* RhThBC (#129), (210)-oriented surface: r²SCAN E_vac − EF 3.04 eV
* RuZrSi (#189): r2SCAN, for the best-conducting or the mean polarisation (remark: above a zero of ε1 at 1.47 eV that is too damped to count) ħω_p of the lowest plasmon (most conductive polarisation or polarisation average) 20.11 eV
* Ru₂TaHfSb₂ (#122): GGA-PBE cell volume per atom 20.4 Å3/atom
* AlGaRu (#123): phonons alone in PBEsol, at 300 K electron mean free path at 300 K 16.0 nm
* hcp Mg (P63/mmc), +3% biaxial strain in the (10-10) plane: PBE+rVV10L wavenumber of the lowest-lying optical phonon at the Brillouin zone centre (negative if imaginary) 108.3 cm⁻¹
* Al₂CuO₄ spinel: time-dependent r2SCAN energy loss at the strongest EEL peak by time-dependent density functional theory 25.5 eV
* CuRhTa₂ (#139): SevenNet-0 (machine-learned potential) wavenumber of the lowest-lying optical phonon at the Brillouin zone centre (negative if imaginary) 54.97 cm⁻¹
* AlGaSb₂ (#115), ε_biax = +1.2% in the (001) plane: PBEsol+D3(BJ) effective mass of electrons 0.11 m_0
* Hf₂Nb₂C₃ (#139): GGA-PBEsol calculated density 10.50 g/cm³, average distance from each atom to its closest neighbor 2.204 Å, lattice constant a 4.534 Å, lattice constant c 8.905 Å, mean Hf-site bond distance (CN = 5) 2.249 Å
* Rh: GGA-PBE cell volume per atom 14.0 Å3/atom [experiment: volume = 13.75 Å³/atom (diffraction)]
* Ga₂Mg₂CaN₄ (#8): HSE calculated direct gap Eg^dir 2.87 eV
* K₂CoVO₅H (#4): r2SCAN+U calculated density 2.81 g/cm³, energy above the convex hull of competing phases 19 meV per atom